DFT results

Compound, Symmetry, System, Method, Remark, Result, measured
Hg2GeO4, Fddd, "(0 1 0) slab, terminated by 2 O over Hg", r2SCAN, -, specific surface energy 0.36 J/m2, -
Mg2SeS, I-42d, holes, r2SCAN + spin-orbit coupling, -, "S (600 K, doping 1e+18 cm⁻³) 758 uV/K; S (600 K, doping 1e+19 cm⁻³) 560 uV/K; S (600 K, doping 1e+20 cm⁻³) 364 uV/K; S (600 K, doping 1e+21 cm⁻³) 180 uV/K", -
K3Zn2F7, I4/mmm, -, r2SCAN, -, vibrational free energy at 50 K 38 meV per atom; vibrational free energy at 100 K 35 meV per atom; vibrational free energy at 200 K 20 meV per atom; vibrational free energy at 298 K -6 meV per atom; vibrational free energy at 600 K -127 meV per atom; vibrational free energy at 1000 K -346 meV per atom, -
P6_3/mmc Nb2AlC(0001) on P-3m1 CaCd2Sb2(0001), -, -, r2SCAN+rVV10, -, smallest cross-interface atomic separation 2.86 Å; interface dipole potential 0.89 eV, -
Na2BaS2, P-3m1, -, HSE06, -, computed direct band gap 4.06 eV, -
SrGaOsO5, C2/c, -, r2SCAN, -, "n(O 2p) per atom summed over filled states 5.0; oxygen 2p band centre (filled states only, valence band top at zero) -3.69 eV", -
Ca3Mn3SnO8, R-3m, -, HSE06, -, computed direct band gap 3.45 eV; mass per unit volume 4.52 g/cc; energy relative to the most stable decomposition products 60 meV per atom, -
amorphous Se44Si32As24, -, -, r2SCAN+rVV10, a learned potential made the glass, "constant-volume specific heat (harmonic approximation, 100 K) 0.224 J/g·K; constant-volume specific heat (harmonic approximation, 150 K) 0.284 J/g·K; constant-volume specific heat (harmonic approximation, 200 K) 0.322 J/g·K; constant-volume specific heat (harmonic approximation, 250 K) 0.345 J/g·K; constant-volume specific heat (harmonic approximation, 300 K) 0.361 J/g·K; constant-volume specific heat (harmonic approximation, 400 K) 0.378 J/g·K", -
SrYCoO4, Cmcm, -, r2SCAN+U, -, average volume per atom 11.9 Å³/atom, -
Cr3B4, Immm, -, r2SCANh, -, average volume per atom 8.4 Å³/atom, volume 8.20 Å³/atom (diffraction)
La5CS4, I4/m, -, r2SCAN, -, R(450 nm) 18 %; R(550 nm) 15 %; R(633 nm) 19 %; R(650 nm) 20 %, -
CaAgZn2, R-3m, -, r2SCAN, -, mass per unit volume 5.429 g/cc; average nearest-neighbour interatomic distance 2.719 Å; a 4.439 Å; lattice parameter c 14.99 Å; mean Ca-site bond distance (CN = 8) 3.181 Å, -